{"formula": "Fe(Sn₁₋ₓZrₓ)₂ (x = 0.25)", "sg": "I4/mcm", "case": "randomly substituted solid solution", "xc": "r²SCAN", "enthalpy of formation [eV atom⁻¹]": -0.01}
{"formula": "Al₄LaRhSi₂", "sg": "P4/mmm", "xc": "r²SCAN", "enthalpy of formation [eV atom⁻¹]": -0.68}
{"formula": "DyN₄Sm₂Y", "sg": "P2/m", "xc": "r²SCAN", "enthalpy of formation [eV atom⁻¹]": -1.85}
{"formula": "Cu₄O₄SSc₄Se₃", "sg": "P4mm", "xc": "GGA-PBEsol", "enthalpy of formation [eV atom⁻¹]": -1.90}
{"formula": "Bi₃ScSe₆", "sg": "R3m", "xc": "DFT-LDA", "remark": "doubtful: it includes the strain energy of another functional's geometry", "enthalpy of formation [eV atom⁻¹]": -0.66}
{"formula": "DyO₆Pm₂Rb₃", "sg": "C2/m", "xc": "r²SCAN", "enthalpy of formation [eV atom⁻¹]": -2.87}
{"formula": "Hg₂K₆O", "sg": "Fm3̄m", "xc": "r²SCAN", "enthalpy of formation [eV atom⁻¹]": -0.47}
{"formula": "As₈La₅Y₃", "sg": "R3̄m", "xc": "r2SCAN+rVV10", "enthalpy of formation [eV atom⁻¹]": -1.81}
{"formula": "CsFI", "sg": "I4/mmm", "xc": "r²SCAN", "enthalpy of formation [eV atom⁻¹]": -2.02}
{"formula": "AgCu₃", "sg": "P4/nmm", "xc": "r²SCAN", "enthalpy of formation [eV atom⁻¹]": 0.06}
{"formula": "La₂O₄Sr", "sg": "Cmcm", "xc": "r²SCAN", "enthalpy of formation [eV atom⁻¹]": -3.40}
{"formula": "rutile-type O₂Si", "lab value": "formation enthalpy = -874.4 kJ/mol (stishovite, 298 K)", "xc": "r²SCAN", "enthalpy of formation [eV atom⁻¹]": -2.88}
{"formula": "LaNi2Si", "sg": "R-3m", "xc": "HSE", "remark": "doubtful: it includes the strain energy of another functional's geometry", "enthalpy of formation [eV atom⁻¹]": -0.67}
{"formula": "CdTe₂Tl₂", "sg": "P2₁/m", "xc": "OFR2", "remark": "doubtful: it includes the strain energy of another functional's geometry", "enthalpy of formation [eV atom⁻¹]": -0.26}
{"formula": "Cs₄Po₄V", "sg": "P4₂/nmc", "xc": "r2SCAN+rVV10", "enthalpy of formation [eV atom⁻¹]": -0.84}
{"formula": "gamma-AlTi", "lab value": "formation enthalpy = -72.7 kJ/mol", "xc": "vdW-DF-cx", "enthalpy of formation [eV atom⁻¹]": -0.41}
{"formula": "AuCsTe", "sg": "Cmcm", "xc": "GGA-PBEsol", "enthalpy of formation [eV atom⁻¹]": -0.63}
{"formula": "AsBa₂SbSn", "sg": "P2₁/m", "xc": "HSE", "remark": "doubtful: it includes the strain energy of another functional's geometry", "enthalpy of formation [eV atom⁻¹]": -0.95}
{"formula": "CaP₄", "sg": "P2₁/c", "xc": "r²SCAN", "enthalpy of formation [eV atom⁻¹]": -0.60}
{"formula": "Zn2In2S5", "sg": "R3m", "xc": "MS2", "enthalpy of formation [eV atom⁻¹]": -0.61}
{"formula": "ordered Mg₀.₅Cd₀.₅TiN₂", "sg": "Pc", "xc": "r²SCAN", "enthalpy of formation [eV atom⁻¹]": -1.21}
{"formula": "CoSn₂Y", "sg": "Cmcm", "xc": "DFT-LDA", "remark": "doubtful: it includes the strain energy of another functional's geometry", "enthalpy of formation [eV atom⁻¹]": -0.56}
{"formula": "CoGeS₃", "sg": "C222₁", "xc": "r²SCAN", "enthalpy of formation [eV atom⁻¹]": -0.44}
{"formula": "Mo₄Zn₅", "sg": "I4/mmm", "xc": "r²SCAN", "enthalpy of formation [eV atom⁻¹]": 0.04}
{"formula": "LiS₂Sb", "sg": "C2/m", "xc": "r2SCAN+D4", "enthalpy of formation [eV atom⁻¹]": -0.79}
{"formula": "Bi₂SrZn", "sg": "I4/mmm", "xc": "r²SCAN", "enthalpy of formation [eV atom⁻¹]": -0.54}
{"formula": "Hf₂NNb", "sg": "Cmmm", "xc": "r²SCAN", "enthalpy of formation [eV atom⁻¹]": -0.86}
{"formula": "Al₃Au₄", "sg": "I4/mmm", "xc": "r²SCAN", "enthalpy of formation [eV atom⁻¹]": -0.28}
{"formula": "As₂Ca₂Eu₂O", "sg": "Cmm2", "case": "(2+2) SL", "xc": "HSE", "enthalpy of formation [eV atom⁻¹]": -1.77}
{"formula": "Ni2RhIr", "sg": "Pmm2", "xc": "r²SCAN", "enthalpy of formation [eV atom⁻¹]": 0.04}
{"formula": "Sc₂SeSi", "sg": "Cmcm", "xc": "r²SCAN", "enthalpy of formation [eV atom⁻¹]": -1.37}
{"formula": "AgPd₂Rh₃Se₈", "sg": "R3m", "xc": "r²SCAN", "enthalpy of formation [eV atom⁻¹]": -0.42}